r²SCAN predicts that Nb6NiAs2 (P-62m) has a ρλ figure of merit along the worst transport axis of 19.4 ×10⁻¹⁶ Ω m².
PBE gives C-type Dy2O3 a volume per atom of 15 Å³/atom. When Dy2O3 (Ia-3) is measured, the volume is 15.01 Å³/atom (diffraction).
r²SCAN gives Y5C3P (Cmcm) a formation energy of -0.7 eV per atom.
r2SCAN + spin-orbit coupling predicts that mobile electrons in ZrTi2Ni9 (R-3m) (remark: The undoped crystal's own electrons and holes change the coefficient by 10 μV/K or more up to 10²¹ per cm³ at 300 K, up to 10²¹ at 600 K and up to 10²¹ at 900 K, and the second set's often at heavier doping and lower temperature too. Those values, of which some even have their sign reversed, hang on the overlap, and on giving electrons and holes the same relaxation time. HSE06 gives these bands no gap) has a Seebeck coefficient α for a doping density of 1e+18/cm³ at 300 K of -15 μV/K, a Seebeck coefficient α for a doping density of 1e+19/cm³ at 300 K of -15 μV/K, a Seebeck coefficient α for a doping density of 1e+20/cm³ at 300 K of -15 μV/K and a Seebeck coefficient α for a doping density of 1e+21/cm³ at 300 K of -14 μV/K.
r2SCAN + spin-orbit coupling predicts that Sr2CaAl2P4 (C2/m) has a SOC-induced valence-band spin splitting of 0.00 meV, a spin-splitting parameter α of the valence band of 0.00 eV Å, a CB spin splitting of 0.00 meV and a spin-splitting parameter α of the conduction band of 0.00 eV Å.
r²SCAN predicts that iridium-193 Mössbauer spectra of LaMgIr2Ga2 (P-3m1) has an Ir isomer shift relative to Ir metal of 1.13 mm/s.
r2SCAN+rVV10 predicts that a film of Cu(111) on Mg-ended KMgF3(001) (cubic perovskite type) has a film–substrate separation of 2.69 Å.
HISS predicts that Ta2WO8 (Cm) has a lowest q = 0 optical phonon frequency ν_opt (minus sign if imaginary) of -225.3 cm⁻¹.
r²SCAN gives Mn2Co3Zn (Cmmm) a zz component of the Mn electric-field-gradient tensor in its principal axis system of -0.90 ×10²¹ V/m², a quadrupole asymmetry parameter for manganese of 0.45, a Mn quadrupolar coupling constant CQ (absolute value) of 7.20 MHz, a max. NQR freq. (Mn) of 2.08 MHz, a zz component of the Zn electric-field-gradient tensor in its principal axis system of 2.27 ×10²¹ V/m² and a quadrupole asymmetry parameter for zinc of 0.12.
r²SCAN gives ZrFe (Pm-3m) an average Zr Bader charge of 1.23 e and an average Fe Bader charge of -1.23 e.
r2SCAN+D3(BJ) gives Zn substituting for Ta (site 1 of 2) in BiTaO4 (P-1) (1 in 4) a total magnetization of the cell of 1 μB and a highest spin magnetic moment among all atomic sites of 0.169 μB.
r²SCAN gives BiB2O4(OH) (P3_1) a powder d_eff of 2.70 pm/V, a largest second-harmonic generation d coefficient for all-parallel polarisations of 3.73 pm/V and a Miller's delta of 0.108 pm/V.